Simulation summary

V$_{2}$MoO$_{8}$ (space group C2/m, #12) / r2SCAN+rVV10 / calculated VBM–CBM gap: 0.10 eV
FrYS$_{2}$ (space group P6$_{3}$/mmc, #194) / HSE06 / calculated VBM–CBM gap: 3.08 eV
Sr2SmCu2GaO7 (space group Ima2) / HSE06 (remark: 4f levels left out) / calculated VBM–CBM gap: 2.73 eV
Ba$_{2}$VO$_{4}$ (space group I4/mmm, #139) / HSE06 / calculated VBM–CBM gap: 2.16 eV
Ir$_{4}$Ni$_{3}$Ga (space group I4/mmm, #139) / PBEsol+DMFT / calculated VBM–CBM gap: 0.00 eV
LiInN (space group P63/mmc) / HSE06 / calculated VBM–CBM gap: 1.62 eV
CoTi$_{2}$S$_{4}$ (space group C2/m, #12), pressure: 6 GPa / LDA / calculated VBM–CBM gap: 0.00 eV
TaNbO$_{4}$ (space group I4$_{1}$, #80) / r2SCAN / calculated VBM–CBM gap: 0.47 eV
K$_{2}$Li$_{2}$RhO$_{4}$ (space group C2/m, #12) / PBEsol / calculated VBM–CBM gap: 0.00 eV
Bi3GaSb2O11 (space group Pc) / HSE06 / calculated VBM–CBM gap: 4.25 eV
2H-ScCuO2 (space group P63/mmc), at 7.5 GPa / PBEsol / calculated VBM–CBM gap: 2.30 eV [experimental value: ScCuO2 (phase not stated) at ambient pressure: optical gap 3.3 eV]
CoIn2 (space group P4/mmm) / WC / calculated VBM–CBM gap: 0.00 eV
Mn$_{2}$O$_{3}$F (space group Amm2, #38) / HSE06 / calculated VBM–CBM gap: 0.33 eV
Ag$_{2}$PdCl$_{6}$ (space group Pnnm, #58) / HSE06 / calculated VBM–CBM gap: 1.39 eV
YHfPt4Si2 (space group P-6m2), on the lattice of YHfPt4Ga2 / MS2 / calculated VBM–CBM gap: 0.00 eV
KAsSeS (space group Cc, #9) / r2SCAN+rVV10 / calculated VBM–CBM gap: 1.75 eV
vacancy-ordered double perovskite dipotassium hexabromoosmate / HSE06 (remark: doubtful: the run may have ended in a false, metastable or unconverged electronic or spin state) / calculated VBM–CBM gap: 0.00 eV
BP (boron monophosphide) (space group P-6m2, #187) / HISS / calculated VBM–CBM gap: 1.29 eV [experimental value: BP (adamantine, F-43m): band gap 2.0 eV (300 K)]
Hf$_{7}$AlN$_{2}$ (space group Fm-3m, #225) / BEEF-vdW / calculated VBM–CBM gap: 0.00 eV
Ag2CdSnS4 (space group Ama2) / HSE06 / calculated VBM–CBM gap: 1.11 eV
wurtzite beryllium monoxide, strained +1.8% in shear between [11-20] and [1-100] / HSE06 / calculated VBM–CBM gap: 9.62 eV [experimental value: unstrained BeO (P63mc): band gap 10.5 eV (300 K, average over anisotropy)]
NdAsSe (space group P2$_{1}$/m, #11) / r2SCAN+rVV10 (remark: 4f levels left out) / calculated VBM–CBM gap: 0.00 eV
Dy$_{3}$ONS$_{2}$ (space group C2/m, #12) / HSE06 (remark: 4f levels left out) / calculated VBM–CBM gap: 3.18 eV
Mg2HgO3 (space group P-3m1) / HSE06 / calculated VBM–CBM gap: 2.02 eV
(NH4)2ThW6(HS3)2(S2)4S2Cl12 (space group P-1) / HSE06+D3 / calculated VBM–CBM gap: 2.99 eV
FrKMnF$_{5}$ (space group Pmmm, #47), strained +5.4% in shear between [001] and [100] / M05-2X / calculated VBM–CBM gap: 9.50 eV
Ca$_{2}$ZrTiGe$_{2}$O$_{10}$ (space group P-1, #2) / HSE06 / calculated VBM–CBM gap: 4.93 eV
CuN3 (space group I41/amd) / r2SCAN+rVV10 / calculated VBM–CBM gap: 1.08 eV [experimental value: CuN3 (I41/a): band gap 4.17 eV]
Ti5Ru4Ga (space group P4/mmm) / r2SCAN / calculated VBM–CBM gap: 0.00 eV
Pt (platinum), +1% uniaxial strain parallel to [001] / HISS / calculated VBM–CBM gap: 0.00 eV [experimental value: unstrained Pt (Fm-3m): band gap 0 eV (a metal, no gap)]
PdRuCl6 (space group C2/m) / HSE06 / calculated VBM–CBM gap: 1.85 eV
AuCl$_{3}$ (auric chloride) (space group P2$_{1}$/c, #14), pressure: 2 GPa / evGW0@PBEsol (remark: doubtful: the result may have an error that comes from the set-up or the analysis) / calculated VBM–CBM gap: 2.79 eV